Calculations on Ga2 P2 Sr1 (space group P6_3/mmc, #194) with PET-OMAD-S (machine-learned potential) yield a lowest optical phonon at the zone centre (negative if imaginary) of 50.46 cm⁻¹, a mean linear thermal expansion coefficient at 300 K of 14.25 10⁻⁶/K, a thermal expansion coefficient across the c axis at 300 K of 9.309 10⁻⁶/K, a thermal expansion coefficient along the c axis at 300 K of 24.14 10⁻⁶/K, a mean Grüneisen parameter at 300 K of 1.474 and a heat capacity at constant pressure at 300 K of 117.05 J/(mol K).
With DFT-PBEsol, we obtain for SrO (space group P63/mmc) a lowest optical phonon at the zone centre (negative if imaginary) of 117.3 cm⁻¹, a mean linear thermal expansion coefficient at 300 K of 13.84 10⁻⁶/K, a thermal expansion coefficient across the c axis at 300 K of 14.05 10⁻⁶/K, a thermal expansion coefficient along the c axis at 300 K of 13.44 10⁻⁶/K, a mean Grüneisen parameter at 300 K of 1.675 and a heat capacity at constant pressure at 300 K of 45.60 J/(mol K). In the lab, SrO (Fm-3m) shows a linear thermal expansion coefficient of 13.1 10⁻⁶/K and a heat capacity of 45 J/(mol K) (298 K). In the lab, SrO (cubic, Fm-3m) shows a linear thermal expansion coefficient of 13.95 10⁻⁶/K (298 to 1473 K). In the lab, SrO (rock salt, Fm-3m) shows a linear thermal expansion coefficient of 14.2 10⁻⁶/K and a Grüneisen parameter of 1.733 (296 K, thermodynamic, from expansion, bulk modulus and heat capacity).
With DFT (r2SCAN), we obtain for Cl1 Cu1 O2 Sr2 (space group R-3m, #166) a lowest optical phonon at the zone centre (negative if imaginary) of 59.57 cm⁻¹, a mean linear thermal expansion coefficient at 300 K of 11.12 10⁻⁶/K, a mean Grüneisen parameter at 300 K of 1.099, a heat capacity at constant pressure at 300 K of 132.54 J/(mol K) and an entropy at 298.15 K of 181.92 J/(mol K).
Calculations on InNiSn (space group F-43m) with DFT-PBEsol yield a lowest optical phonon at the zone centre (negative if imaginary) of 141.5 cm⁻¹, a mean linear thermal expansion coefficient at 300 K of 14.59 10⁻⁶/K, a mean Grüneisen parameter at 300 K of 1.960, a heat capacity at constant pressure at 300 K of 74.73 J/(mol K) and an entropy at 298.15 K of 114.87 J/(mol K).
With DFT (r2SCAN), we obtain for Cu1 Mg2 Ni1 (space group Fm-3m, #225) a lowest optical phonon at the zone centre (negative if imaginary) of 122.0 cm⁻¹, a mean linear thermal expansion coefficient at 300 K of 17.54 10⁻⁶/K, a mean Grüneisen parameter at 300 K of 1.724, a heat capacity at constant pressure at 300 K of 95.48 J/(mol K) and an entropy at 298.15 K of 124.44 J/(mol K).
With DFT (r2SCAN), we obtain for Ga3AlP2As2 (space group Cmm2) a lowest optical phonon at the zone centre (negative if imaginary) of 94.03 cm⁻¹, a mean linear thermal expansion coefficient at 300 K of 4.841 10⁻⁶/K, a mean Grüneisen parameter at 300 K of 0.689, a heat capacity at constant pressure at 300 K of 177.76 J/(mol K) and an entropy at 298.15 K of 220.32 J/(mol K).
Calculations on PtPd2 (space group I4/mmm) with PET-OMAD-S (machine-learned potential) yield a lowest optical phonon at the zone centre (negative if imaginary) of 118.5 cm⁻¹, a mean linear thermal expansion coefficient at 300 K of 12.27 10⁻⁶/K, a mean Grüneisen parameter at 300 K of 3.054, a heat capacity at constant pressure at 300 K of 74.16 J/(mol K) and an entropy at 298.15 K of 110.34 J/(mol K).
With DFT-PBEsol, we obtain for As1 Ca1 La1 Te1 (space group R3m, #160) a lowest optical phonon at the zone centre (negative if imaginary) of 94.14 cm⁻¹, a mean linear thermal expansion coefficient at 300 K of 12.16 10⁻⁶/K, a mean Grüneisen parameter at 300 K of 1.411, a heat capacity at constant pressure at 300 K of 98.00 J/(mol K) and an entropy at 298.15 K of 158.72 J/(mol K).
With PET-OMAD-S (machine-learned potential), we obtain for Mg1 O3 Zn2 (space group P3m1, #156) a lowest optical phonon at the zone centre (negative if imaginary) of 77.40 cm⁻¹, a mean linear thermal expansion coefficient at 300 K of 3.942 10⁻⁶/K, a mean Grüneisen parameter at 300 K of 0.575, a heat capacity at constant pressure at 300 K of 117.84 J/(mol K) and an entropy at 298.15 K of 122.22 J/(mol K).
With PET-OMAD-S (machine-learned potential), we obtain for GaAl4As2Sb3 (space group I-4m2) a lowest optical phonon at the zone centre (negative if imaginary) of 50.99 cm⁻¹, a mean linear thermal expansion coefficient at 300 K of 3.514 10⁻⁶/K, a mean Grüneisen parameter at 300 K of 0.403, a heat capacity at constant pressure at 300 K of 228.2 J/(mol K) and an entropy at 298.15 K of 335.6 J/(mol K).
With DFT-PBEsol, we obtain for Mg1 Pd2 Y1 (space group Fm-3m, #225) a lowest optical phonon at the zone centre (negative if imaginary) of 86.69 cm⁻¹, a mean linear thermal expansion coefficient at 300 K of 14.66 10⁻⁶/K, a mean Grüneisen parameter at 300 K of 2.003, a heat capacity at constant pressure at 300 K of 99.72 J/(mol K) and an entropy at 298.15 K of 161.84 J/(mol K).
Calculations on Ca1 Cd1 O2 (space group R-3m, #166) with DFT-PBEsol yield a lowest optical phonon at the zone centre (negative if imaginary) of 129.6 cm⁻¹, a mean linear thermal expansion coefficient at 300 K of 11.94 10⁻⁶/K, a thermal expansion coefficient across the c axis at 300 K of 10.90 10⁻⁶/K, a thermal expansion coefficient along the c axis at 300 K of 14.02 10⁻⁶/K, a mean Grüneisen parameter at 300 K of 1.690 and a heat capacity at constant pressure at 300 K of 87.96 J/(mol K).
With DFT (r2SCAN), we obtain for Mg1 P1 Sb1 Sn1 (space group I2_12_12_1, #24) a lowest optical phonon at the zone centre (negative if imaginary) of 65.60 cm⁻¹, a mean linear thermal expansion coefficient at 300 K of 4.463 10⁻⁶/K, a mean Grüneisen parameter at 300 K of 0.504, a heat capacity at constant pressure at 300 K of 92.40 J/(mol K) and an entropy at 298.15 K of 137.16 J/(mol K).
Calculations on Pd1 Pt1 Si2 Zr2 (space group Pmn2_1, #31) with DFT (r2SCAN) yield a lowest optical phonon at the zone centre (negative if imaginary) of 85.53 cm⁻¹, a mean linear thermal expansion coefficient at 300 K of 8.028 10⁻⁶/K, a mean Grüneisen parameter at 300 K of 1.938, a heat capacity at constant pressure at 300 K of 137.34 J/(mol K) and an entropy at 298.15 K of 171.06 J/(mol K).
With DFT-PBEsol, we obtain for Ag1 Al1 Se2 (space group P4_2/m, #84) a lowest optical phonon at the zone centre (negative if imaginary) of 28.67 cm⁻¹, a mean linear thermal expansion coefficient at 300 K of -2.346 10⁻⁶/K, a thermal expansion coefficient across the c axis at 300 K of 2.501 10⁻⁶/K, a thermal expansion coefficient along the c axis at 300 K of -12.04 10⁻⁶/K, a mean Grüneisen parameter at 300 K of -0.053 and a heat capacity at constant pressure at 300 K of 92.60 J/(mol K).
Calculations on AlCu3 (space group Pmmm) with DFT-PBEsol yield a lowest optical phonon at the zone centre (negative if imaginary) of 140.2 cm⁻¹, a mean linear thermal expansion coefficient at 300 K of 14.73 10⁻⁶/K, a mean Grüneisen parameter at 300 K of 2.033, a heat capacity at constant pressure at 300 K of 95.84 J/(mol K) and an entropy at 298.15 K of 123.68 J/(mol K). In the lab, AlCu3 (phase not stated) shows a heat capacity of 97.24 J/(mol K) (290 to 373 K, mean over 17-100 C).
Calculations on As1 In1 O4 (space group Cmmm, #65) with DFT (r2SCAN) yield a lowest optical phonon at the zone centre (negative if imaginary) of 80.08 cm⁻¹, a mean linear thermal expansion coefficient at 300 K of 5.748 10⁻⁶/K, a mean Grüneisen parameter at 300 K of 1.198, a heat capacity at constant pressure at 300 K of 110.16 J/(mol K) and an entropy at 298.15 K of 107.16 J/(mol K). When As1 In1 O4 (phase not stated) is measured, the heat capacity is 119.32 J/(mol K) (298 K).
With DFT-PBEsol, we obtain for β-NbH a lowest optical phonon at the zone centre (negative if imaginary) of 151.8 cm⁻¹, a mean linear thermal expansion coefficient at 300 K of 4.823 10⁻⁶/K, a mean Grüneisen parameter at 300 K of 1.316, a heat capacity at constant pressure at 300 K of 26.08 J/(mol K) and an entropy at 298.15 K of 32.12 J/(mol K).
Calculations on ZrMoSi (space group Pnma) with DFT-PBEsol yield a lowest optical phonon at the zone centre (negative if imaginary) of 130.8 cm⁻¹, a mean linear thermal expansion coefficient at 300 K of 6.080 10⁻⁶/K, a mean Grüneisen parameter at 300 K of 1.547, a heat capacity at constant pressure at 300 K of 67.80 J/(mol K) and an entropy at 298.15 K of 75.81 J/(mol K).
Calculations on Ca1 O4 W1 (space group I4_1/amd, #141) with PET-OMAD-S (machine-learned potential) yield a lowest optical phonon at the zone centre (negative if imaginary) of 67.21 cm⁻¹, a mean linear thermal expansion coefficient at 300 K of 8.702 10⁻⁶/K, a mean Grüneisen parameter at 300 K of 0.937, a heat capacity at constant pressure at 300 K of 116.22 J/(mol K) and an entropy at 298.15 K of 144.60 J/(mol K). In the lab, Ca1 O4 W1 (I41/a) shows a heat capacity of 27.9 cal/(mol K) (292 to 322 K). In the lab, Ca1 O4 W1 (scheelite, I41/a) shows a linear thermal expansion coefficient of 14.1 10⁻⁶/K (polycrystal, 298 to 1123 K, dilatometry) and a standard entropy of 30.2 cal/(mol K) (298 K). In the lab, Ca1 O4 W1 (tetragonal, I41/a) shows a Grüneisen parameter of 1.177 (293 K, Hill average of measured adiabatic single-crystal elastic constants).
Calculations on Ta1 W1 (space group P4/nmm, #129) with PET-OMAD-S (machine-learned potential) yield a lowest optical phonon at the zone centre (negative if imaginary) of 113.5 cm⁻¹, a mean linear thermal expansion coefficient at 300 K of 5.674 10⁻⁶/K, a mean Grüneisen parameter at 300 K of 1.611, a heat capacity at constant pressure at 300 K of 48.32 J/(mol K) and an entropy at 298.15 K of 72.16 J/(mol K).
With DFT-PBEsol, we obtain for Ag1 Mg1 P1 (space group P4/nmm, #129) a lowest optical phonon at the zone centre (negative if imaginary) of 66.25 cm⁻¹, a mean linear thermal expansion coefficient at 300 K of 20.28 10⁻⁶/K, a thermal expansion coefficient across the c axis at 300 K of 27.43 10⁻⁶/K, a thermal expansion coefficient along the c axis at 300 K of 5.989 10⁻⁶/K, a mean Grüneisen parameter at 300 K of 2.380 and a heat capacity at constant pressure at 300 K of 73.35 J/(mol K).
With DFT (r2SCAN), we obtain for D022 TiAl3 (space group I4/mmm, #139) a lowest optical phonon at the zone centre (negative if imaginary) of 205.5 cm⁻¹, a mean linear thermal expansion coefficient at 300 K of 9.930 10⁻⁶/K, a thermal expansion coefficient across the c axis at 300 K of 9.894 10⁻⁶/K, a thermal expansion coefficient along the c axis at 300 K of 10.00 10⁻⁶/K, a mean Grüneisen parameter at 300 K of 1.475 and a heat capacity at constant pressure at 300 K of 89.12 J/(mol K). When it is measured, the linear thermal expansion coefficient is 14 10⁻⁶/K, the linear thermal expansion coefficient is 13.5 10⁻⁶/K and the heat capacity is 90.48 J/(mol K) (powder, 298.15 K, adiabatic calorimetry).
With PET-OMAD-S (machine-learned potential), we obtain for Mg2 Y1 (space group I4/mmm, #139) (remark: doubtful: it relaxed to a cell whose proportions differ from the given one's by over 8%) a lowest optical phonon at the zone centre (negative if imaginary) of 151.6 cm⁻¹, a mean linear thermal expansion coefficient at 300 K of 21.07 10⁻⁶/K, a mean Grüneisen parameter at 300 K of 1.500, a heat capacity at constant pressure at 300 K of 73.38 J/(mol K) and an entropy at 298.15 K of 107.52 J/(mol K).
With PET-OMAD-S (machine-learned potential), we obtain for B4 Hf1 Zr1 (space group Pmmm, #47) a lowest optical phonon at the zone centre (negative if imaginary) of 187.8 cm⁻¹, a mean linear thermal expansion coefficient at 300 K of 5.117 10⁻⁶/K, a mean Grüneisen parameter at 300 K of 1.252, a heat capacity at constant pressure at 300 K of 100.62 J/(mol K) and an entropy at 298.15 K of 84.06 J/(mol K).
With PET-OMAD-S (machine-learned potential), we obtain for Ca1 Mg1 Sn1 (space group P4/nmm, #129) a lowest optical phonon at the zone centre (negative if imaginary) of 79.51 cm⁻¹, a mean linear thermal expansion coefficient at 300 K of 20.11 10⁻⁶/K, a thermal expansion coefficient across the c axis at 300 K of 21.92 10⁻⁶/K, a thermal expansion coefficient along the c axis at 300 K of 16.47 10⁻⁶/K, a mean Grüneisen parameter at 300 K of 1.605 and a heat capacity at constant pressure at 300 K of 73.41 J/(mol K).
Calculations on Cu6 Ga2 N1 (space group Fm-3m, #225) with DFT-PBEsol yield a lowest optical phonon at the zone centre (negative if imaginary) of 78.59 cm⁻¹, a mean linear thermal expansion coefficient at 300 K of 16.38 10⁻⁶/K, a mean Grüneisen parameter at 300 K of 2.155, a heat capacity at constant pressure at 300 K of 218.88 J/(mol K) and an entropy at 298.15 K of 338.49 J/(mol K).
Calculations on Al1 In4 P5 (space group I-4m2, #119) with PET-OMAD-S (machine-learned potential) yield a lowest optical phonon at the zone centre (negative if imaginary) of 54.16 cm⁻¹, a mean linear thermal expansion coefficient at 300 K of 4.720 10⁻⁶/K, a mean Grüneisen parameter at 300 K of 0.634, a heat capacity at constant pressure at 300 K of 223.5 J/(mol K) and an entropy at 298.15 K of 309.4 J/(mol K).
Calculations on Al1 Cu2 Ni1 (space group P4/mmm, #123) with DFT-PBEsol yield a lowest optical phonon at the zone centre (negative if imaginary) of 176.7 cm⁻¹, a mean linear thermal expansion coefficient at 300 K of 12.91 10⁻⁶/K, a mean Grüneisen parameter at 300 K of 1.949, a heat capacity at constant pressure at 300 K of 94.96 J/(mol K) and an entropy at 298.15 K of 114.36 J/(mol K).
Calculations on CdO (space group P63/mmc) with PET-OMAD-S (machine-learned potential) yield a lowest optical phonon at the zone centre (negative if imaginary) of 90.83 cm⁻¹, a mean linear thermal expansion coefficient at 300 K of 9.760 10⁻⁶/K, a mean Grüneisen parameter at 300 K of 1.424, a heat capacity at constant pressure at 300 K of 44.26 J/(mol K) and an entropy at 298.15 K of 57.08 J/(mol K). Experimentally, CdO (B1, Fm-3m) has a heat capacity of 43.43 J/(mol K) (298 K). Experimentally, CdO (NaCl type, Fm-3m) has a linear thermal expansion coefficient of 13.2 10⁻⁶/K (mean coefficient on heating, labelled alpha-1000). Experimentally, CdO (monteponite, Fm-3m) has a standard entropy of 54.8 J/(mol K) (298.15 K).
With DFT-PBEsol, we obtain for chalcopyrite BeSiN2 (space group I-42d, #122) a lowest optical phonon at the zone centre (negative if imaginary) of 433.4 cm⁻¹, a mean linear thermal expansion coefficient at 300 K of 3.088 10⁻⁶/K, a mean Grüneisen parameter at 300 K of 0.835, a heat capacity at constant pressure at 300 K of 51.44 J/(mol K) and an entropy at 298.15 K of 29.380 J/(mol K).
With DFT-PBEsol, we obtain for chalcopyrite MgSiP2 (space group I-42d) a lowest optical phonon at the zone centre (negative if imaginary) of 114.7 cm⁻¹, a mean linear thermal expansion coefficient at 300 K of 1.674 10⁻⁶/K, a mean Grüneisen parameter at 300 K of 0.222, a heat capacity at constant pressure at 300 K of 83.44 J/(mol K) and an entropy at 298.15 K of 92.00 J/(mol K).